Simulation summary

With r2SCAN+rVV10, we obtain for AgSn4Se6 (Cm) a nearest neighbours (Sn–Se) of 2.60 Å, a nearest neighbours (Ag–Se) of 2.75 Å and a nearest neighbours (Ag–Sn) of 2.75 Å.
With r2SCAN+rVV10, we obtain for C12H16Br2CuN4O4 (P21/c) a calculated least direct gap of 1.75 eV.
With r2SCAN+rVV10, we obtain for amorphous Al49Si33B18 oxynitride with 39% N (remark: a learned potential made the glass) a harmonic heat capacity (100 K) of 0.218 J/(g K), a harmonic heat capacity (150 K) of 0.385 J/(g K), a harmonic heat capacity (200 K) of 0.535 J/(g K), a harmonic heat capacity (250 K) of 0.663 J/(g K), a harmonic heat capacity (300 K) of 0.768 J/(g K) and a harmonic heat capacity (400 K) of 0.924 J/(g K).
With r2SCAN, we obtain for VMoN (P31m) a formation energy of -0.71 eV/atom.
Calculations on MgLaAg2Zn2 (P-3m1) with HSE06 yield a lowest optical phonon at the zone centre (negative if imaginary) of 61.35 cm⁻¹.
Calculations on B2 TiBe with r2SCAN yield a net magnetic moment of 0.00 μB/atom.
With r2SCAN+rVV10, we obtain for C12H15CuN3O5 (P-1) an electrons per atom (filled shells, N 2p) of 3.7, a band centre from the valence band top (filled shells, N 2p) of -5.11 eV, an electrons per atom (filled shells, H 1s) of 0.6, a band centre from the valence band top (filled shells, H 1s) of -6.26 eV, an electrons per atom (filled shells, Cu 3d) of 9.2 and a band centre from the valence band top (filled shells, Cu 3d) of -2.29 eV.
Calculations on V2Pd3Pt (Pmm2) with r2SCAN (remark: metallic, and in good metals electrons carry most of the heat) yield a bulk over shear modulus of 2.23, a longitudinal sound speed of 5.09 km/s, a transverse sound speed of 2.70 km/s, a mean sound speed of 3.01 km/s, a Debye temperature of 368 K and a minimum lattice thermal conductivity of 0.98 W/(m K).
Calculations on Rb2TeSe4 (C2/m) with r2SCAN+rVV10 yield an elastic constant (C11) of 35.6 GPa, an elastic constant (C12) of 18.5 GPa, an elastic constant (C13) of 14.4 GPa, an elastic constant (C22) of 36.6 GPa, an elastic constant (C23) of 10.9 GPa and an elastic constant (C33) of 37.0 GPa.
With PBEsol+DMFT at 600 K with a fixed double counting, we obtain for V2Cr2C3 (Cmcm) (double counting: fixed, bands: pbesol, kelvin: 600) a magnetic ions' share of the states at the poorer edge of the gap by DMFT, taken as 0 if there is no gap or a wide band sets it of 0.00 %.
With r2SCAN+rVV10, we obtain for C8H6ClF3N2O4 (P-1) an electron mass (along c) of 5.3 m_e and an electron mass (at 9° from a) of 11 m_e.
With r2SCAN+rVV10, we obtain for NaCuZrTe3 (Pnma) an energy above hull of 0.0 meV/atom, a cohesive energy of 4.00 eV/atom, a density of 5.76 g/cm³ and a formation energy with spin-orbit coupling of -0.862 eV/atom.
With SevenNet-0 (machine-learned potential), we obtain for MgCoPtIn (P4/mmm) a formation energy of -0.30 eV/atom.
With r2SCAN, we obtain for La4Y2O9 (P3m1) a lowest optical phonon at the zone centre (negative if imaginary) of 53.16 cm⁻¹, a mean lattice thermal conductivity at 300 K of 2.762 W/(m K), a lattice thermal conductivity across the c axis at 300 K of 2.843 W/(m K), a lattice thermal conductivity along the c axis at 300 K of 2.600 W/(m K) and a mean lattice thermal conductivity at 300 K with a single isotope of each element of 2.762 W/(m K).
With PBEsol+DMFT at 600 K with a fixed double counting, we obtain for Lu3Ni6Si2 (Im-3m) a magnetic ions' share of the states at the poorer edge of the gap by DMFT, taken as 0 if there is no gap or a wide band sets it of 0.00 %.
With HSE06, we obtain for URuH6 (R-3m) a calculated least direct gap of 2.42 eV.
With HSE06, we obtain for amorphous ZnSnO3 (remark: a learned potential made the glass) a calculated gap with tail states of 2.50 eV.
Calculations on Ca4Cu3Zn2P5 (P63/mmc) with r2SCAN yield an energy above hull of 0.0 meV/atom, a cohesive energy of 3.79 eV/atom and a density of 4.07 g/cm³.
Calculations on PrAlO3 (R-3c) (at 300 K) with r2SCAN yield a lattice thermal conductivity of 8.4 W/(m K), an isotopically pure lattice thermal conductivity of 8.4 W/(m K), a lattice thermal conductivity in 100 nm grains of 6.8 W/(m K), a lattice thermal diffusivity of 2.9 mm²/s, an isochoric heat capacity of 2.86 MJ/(m³ K) and a heat capacity weighted anharmonic linewidth percent of frequency of 2.2.
Calculations on an isolated sheet of Li2PtBr6 (P-31m) (number of layers: 1) with HSE12s yield a surface electron affinity of 4.87 eV.
Calculations on ZnB2O4 (C2/c) with SCAN (remark: doubtful: it includes the strain energy of another functional's geometry) yield a formation energy of -2.35 eV/atom.
With r2SCAN+rVV10 with HSE06 band edges, we obtain for NaF(100) (Fm-3m) deposited on GaN(100) (F-43m) a valence offset (film less substrate) of -5.37 eV and a conduction offset (film less substrate) of 0.462 eV.
With r2SCAN+U, we obtain for HgFeHF6 (P1) a hole mass (at 23° from [1−10]) of 2.5 m_e, a hole mass (at 20° from [101]) of 3.7 m_e and a hole mass (at 13° from [11−1]) of 16 m_e.
With r2SCAN, we obtain for Cs3AuSn4 (Pmmn) a mean Bader basin volume (Cs) of 43.7 Å³, a mean Bader basin volume (Au) of 33.9 Å³ and a mean Bader basin volume (Sn) of 44.6 Å³.
Calculations on WMoGe4 (C2/m) with r2SCAN yield a lowest optical phonon at the zone centre (negative if imaginary) of 116.4 cm⁻¹.
With PET-MAD-S 1.6+D3(BJ) (machine-learned potential), we obtain for Hf2PtS5Se (P3m1) (uniaxially strained by +1% along [1-100]) a lowest optical phonon at the zone centre (negative if imaginary) of 21.40 cm⁻¹.
Calculations on the La 3d core level of La3Te4 (I-43d) (reference: fcc lanthanum, in space group 225) with r2SCAN yield an initial state part of the shift of 1.03 eV.
Calculations on Ir7SbSi10 (Cm) (close dopant pair) with HISS (remark: doubtful: it includes the strain energy of another functional's geometry) yield an interaction energy of the pair (negative for attraction) of -0.764 eV.
Calculations on Ba2RuMgN (P4/mmm) with PBEsol+DMFT yield a largest lasting moment of a d shell in the paramagnet of 0.079 μB, a largest instantaneous moment of a d shell of 1.490 μB and a mass enhancement of the quasiparticles of 1.083.
Calculations on MgNiPt2 (Cmmm) with r2SCAN yield a nearest neighbours (Mg–Pt) of 2.67 Å and a nearest neighbours (Ni–Pt) of 2.67 Å.
Calculations on alpha-IrSn4 with r2SCAN (remark: metallic, and in good metals electrons carry most of the heat) yield a bulk over shear modulus of 1.84, a longitudinal sound speed of 4.05 km/s, a transverse sound speed of 2.27 km/s, a mean sound speed of 2.53 km/s, a Debye temperature of 263 K and a minimum lattice thermal conductivity of 0.59 W/(m K). When it is measured, the Debye temperature is 255 K (single crystal, calorimetric, low-temperature specific heat).
With r2SCAN with HSE06 band edges, we obtain for Mg substituting for In in YIn3S6 (P21/m) (2e (0.6, 0.25, 0.17)) a unpaired electrons (charge +1) of 0.00, a unpaired electrons (charge 0) of 1 and a unpaired electrons (charge -1) of 0.00.